rhombohedral RbBrO₃ in R3m | r2SCAN | magnetic moment per atom: 0.00 μB/atom
TaAl₃, (100) slab, ~8 Å thick, outermost Al replaced by In | PBE | work function φ: 4.23 eV
orthorhombic B₃NP₂ in Imm2 | PET-OMat-S (machine-learned potential) | G_VRH: 182.5 GPa | Hill Young's modulus EH: 415.4 GPa | Poisson's ratio from the Hill-averaged bulk and shear moduli: 0.138 | HV (empirical estimate): 27.56 GPa | isotropic aggregate VP: 11.83 km/s | polycrystalline transverse sound velocity: 7.669 km/s
orthorhombic Ru₃OsB₈ in Pmm2 | r2SCAN | crystal density: 8.91 g/cm^3 | ΔE vs. competing phases: -1 meV atom⁻¹ | E_coh: 6.67 eV atom⁻¹ | electronic DOS g(EF): 0.18 per eV per atom
tetragonal HfAu in P4/nmm, (110) surface plane | PBE | γ_surf: 1.45 J/m²
cubic Sr₂RhPtH₆ in Fm3̄m | PBEsol | electron-phonon-coupling-weighted log-average phonon energy: 26.2 meV | product λ⟨ω²⟩ of EPC constant and mean square phonon frequency: 2049 meV²
trigonal In₂Po in P3̄m1 | r2SCAN+rVV10 | crystal density: 7.66 g/cm^3 | ΔE vs. competing phases: 28 meV atom⁻¹ | E_coh: 2.75 eV atom⁻¹ | electronic DOS g(EF): 0.31 per eV per atom
rhombohedral RbPt₂S₃ in R3̄m | the RPA on the volume (on PBEsol's orbitals) | V0 (RPA): 23.95 Å³ per atom
wurtzite BeS in P6₃mc | r2SCAN | hydrostatic piezoelectric charge coefficient: 0.4 pC/N | minimum principal strain per unit electric field along the polar axis: -0.6 pC/N | largest shear component of the piezoelectric tensor dij: 2.0 pC/N | k²_max (thickness-shear mode): 0.4 %
trigonal KLiHgS₂ in P3m1 | a fit to the RPA's screening (on r2SCAN's bands) | range-separation parameter μ: 1.20 Å⁻¹
rhombohedral HfSiC₂ in R3m, -2.4% (0001) biaxial strain | HSE06 | calculated bandgap energy: 1.97 eV
Na2Au in I4/mcm | optB88-vdW | density of states within about 0.2 eV of the Fermi energy: 0.279 states/eV per atom
orthorhombic Li₅Sr₂Cu₃N₄ in Pmmm | r2SCAN | formation energy: -0.44 eV atom⁻¹
Lu3NiOs5 in R-3m | PBE | calculated bandgap energy: 0.00 eV
ScHfN2 in Fd-3m | r2SCAN | magnetic moment per atom: 0.00 μB/atom
cubic LuRh₃B in Pm3̄m | PBEsol | bulk modulus B: 211 GPa
tetragonal Ca₃Ga₄Ge in I4/mcm | r2SCAN | average volume per atom: 23.1 Å³ per atom
ReO3Cl in Immm | r2SCAN+rVV10 | crystal density: 5.12 g/cm^3 | ΔE vs. competing phases: 47 meV atom⁻¹ | E_coh: 4.99 eV atom⁻¹
orthorhombic MoReS₄ in Pmmn, atomically thin sheet, number of layers: 1 | PBE+D3(BJ) | cleavage energy Ecl: 0.59 J/m²
Ta2NiSi2 in P4/mbm | r2SCAN | formation energy: -0.46 eV atom⁻¹
tetragonal TiFe₂P₂ in I4/mmm | r2SCAN | magnetic moment per atom: 0.00 μB/atom
AlTi4N5 in R3m | r2SCAN | crystal density: 4.95 g/cm^3 | ΔE vs. competing phases: 45 meV atom⁻¹ | E_coh: 6.46 eV atom⁻¹ | electronic DOS g(EF): 0.34 per eV per atom
monoclinic Mg₂CdZnS₄ in Cm | PET-MAD-S 1.6 (machine-learned potential) | bulk modulus B: 62 GPa
AsTeI in P3m1 | r2SCAN+rVV10 | average volume per atom: 31.9 Å³ per atom
Mg-doped (10^15.6 cm⁻³) AlN alloyed with 5% GaN and grown at 1100 °C with an anion share of 1 | r2SCAN | Fermi level position at 300 K: 0.294 eV | EA − EV: 0.304 eV
xenotime YPO₄ in I4₁/amd | PBEsol | c33: 364.2 GPa | c44: 74.14 GPa | Poisson's ratio from the Hill-averaged bulk and shear moduli: 0.310 | isotropic aggregate VP: 7.350 km/s | polycrystalline transverse sound velocity: 3.858 km/s | elastic-constant Debye temperature TD: 563.4 K
KLaS2 in P63/mmc | HSE06 | calculated bandgap energy: 3.44 eV; vs experiment: KLaS2 (R-3m): band gap = 3.82 eV (doped, band edge in photoluminescence excitation)
δ′-NbN | r2SCAN | average volume per atom: 10.7 Å³ per atom; vs experiment: volume = 10.55 Å³/atom (diffraction)
CdCl2-type NiCl₂ in R3̄m, -1% (0001) biaxial strain | LDA | min. optical phonon freq. at Γ (imag. as negative): 186.5 cm^-1
orthorhombic Zn(OH)Br in P2₁2₁2₁ | r2SCAN+rVV10 | magnetic moment per atom: 0.00 μB/atom
ThMo2SiC in Cmcm | r2SCAN | calculated bandgap energy: 0.00 eV
orthorhombic Mo₃ReS₈ in Pmm2 | GFN1-xTB (tight binding) (remark: doubtful: it relaxed to a cell whose proportions differ from the given one's by over 8%) | min. optical phonon freq. at Γ (imag. as negative): 18.39 cm^-1